DFT results

Formula, Symmetry, System, Functional, Remark, Result, lab value
half-Heusler TiNiSi, -, -, DFT (PBE), -, G_Hill 93.53 GPa; aggregate Young's modulus Y (VRH) 234.2 GPa; elastic stiffness constant C11 265.2 GPa; elastic stiffness constant C12 103.6 GPa; elastic stiffness constant C44 103.2 GPa, -
Ta2RhCu, I4/mmm, -, DFT (PBEsol), -, "ρ_calc 14.68 g/cm3; nearest-neighbor distance averaged over all atoms 2.754 angstrom; unit cell dimension a 3.894 angstrom; cell length c 7.881 angstrom; ⟨dNN⟩ (Rh site, 12-fold coordination) 2.765 angstrom", -
Ta2Os5SiB2, P4/mbm, -, DFT (PBE), -, E_f -0.47 eV/atom, -
β-cristobalite silica, I-42d, "(001) biaxial strain, ε∥ = +3%, ε⊥ = 0", HSE06@PBE, -, calculated band gap Eg 7.49 eV, unstrained SiO2 (phase not stated): band gap 9.0 eV (300 K)
titanium trichloride, C2/m, -, r2SCAN+U+rVV10, -, total magnetic moment per atom 0.00 μB per atom, -
AlIn2Ga3P6, Cm, -, PET-MAD-S 1.6 (machine-learned potential), -, bulk elastic modulus 72 GPa, -
Fe15MoO24, P1, -, r2SCAN+U, -, maximum atomic magnetic moment μ_max 3.91 μ_B, -
NdCuGa, Pnma, -, DFT (PBE), -, ρ_calc 7.49 g/cm3; energy relative to the most stable decomposition products -12 meV atom⁻¹; D(EF) 0.83 per eV per atom, -
perovskite Ti3AlC, -, "(001) biaxial strain, ε = -1.5%", DFT (PBEsol), -, mean atomic volume 13.9 Å3/atom, -
LiCd2BrCl4, P3m1, -, r2SCAN+D4, without LO-TO splitting, maximum zone-center phonon frequency (no LO-TO splitting) 452 1/cm, -
BaCo2O4, Imm2, -, r2SCAN+U, -, E_f -1.71 eV/atom, -
wurtzite boron phosphide, P63mc, pressurized to 6 GPa, PET-OMat-S+D3(BJ) (machine-learned potential), -, "lowest q = 0 optical phonon frequency ν_opt (minus sign if imaginary) 203.3 1/cm; mean κ_lat (T = 300 K) 524.3 W m⁻¹ K⁻¹; κL (⊥ c, 300 K) 558.1 W m⁻¹ K⁻¹; κL along the c axis at 300 K 456.9 W m⁻¹ K⁻¹; mean phonon thermal conductivity κph at 300 K, excluding phonon-isotope scattering 586.8 W m⁻¹ K⁻¹", "BP (F-43m) at ambient pressure: thermal conductivity 490 W/(m K) (295 K, time-domain thermoreflectance), thermal conductivity 540 W/(m K), thermal conductivity 350 W/(m K) (300 K)"
half-Heusler titanium cobalt antimonide, F-43m, "(001) biaxial strain, ε = +1.2%", DFT (PBEsol), -, "lowest q = 0 optical phonon frequency ν_opt (minus sign if imaginary) 226.1 1/cm; mean κ_lat (T = 300 K) 21.97 W m⁻¹ K⁻¹; κL (⊥ c, 300 K) 21.57 W m⁻¹ K⁻¹; κL along the c axis at 300 K 22.77 W m⁻¹ K⁻¹; mean phonon thermal conductivity κph at 300 K, excluding phonon-isotope scattering 22.51 W m⁻¹ K⁻¹", "unstrained TiCoSb (F-43m): thermal conductivity 19 W/(m K) (polycrystal, 295 K); unstrained TiCoSb (half-Heusler, F-43m): thermal conductivity 8.07 W/(m K) (300 K, lattice part, electronic part subtracted by Wiedemann-Franz law)"
TlAs, F-43m, -, DFT (r2SCAN), -, E_f 0.06 eV/atom, -
CaFe2Ge2, C2/m, -, DFT (PBE), -, ρ_calc 5.85 g/cm3; energy relative to the most stable decomposition products 17 meV atom⁻¹; cohesive energy Ec 4.16 eV/atom; D(EF) 0.70 per eV per atom, -
Cu3ScGa2O6, C2/m, -, DFT (PBEsol), -, bulk elastic modulus 158 GPa, -